formula & space group & case & theory & result & measured \\
\hline
trirutile Cr$_{2}$TeO$_{6}$ & - & - & r²SCAN+U shifted to the HSE06 gap & n(0) 2.11; high-frequency relative permittivity 4.44; index of refraction n for 589 nm light 2.16; long-wavelength Δn 0.153; birefringence (λ = 589 nm) 0.164; V$_{d}$ 30 & - \\
Ba3Sr3As4P2 & P-62m & at 600 K & r²SCAN+rVV10 & phonon thermal conductivity 1.4 W/(m·K); lattice contribution to thermal conductivity in the isotopically pure limit 1.4 W/(m·K); phonon thermal conductivity κ$_{ph}$ in grains of size 100 nm 1.1 W/(m·K); phonon thermal diffusivity D$_{ph}$ 1.1 mm²/s; isochoric heat capacity per unit volume 1.27 MJ/(m³ K); heat-capacity-weighted anharmonic phonon linewidth as a percentage of frequency 4.4 & - \\
TeO3 & P6322 & - & r²SCAN+SOC & r2SCAN E$_{g}$ w/ SOC 0.90 eV & TeO3 (VF3-type rhombohedral (phase I, beta-TeO3), R-3c): band gap 3.25 eV (powder) \\
Bi7Ta3O18 & P1 & - & r2SCAN meta-GGA & density of states effective mass for electrons 1.3 m_0; CB effective density of states at room temperature 3.6e+19 per cm³; gap to the next-higher conduction band 0.05 eV; m$_{h}$ 6.9 m_0; m$_{dh}$* 5.6 m_0; effective valence band density of states (300 K) 3.3e+20 per cm³ & - \\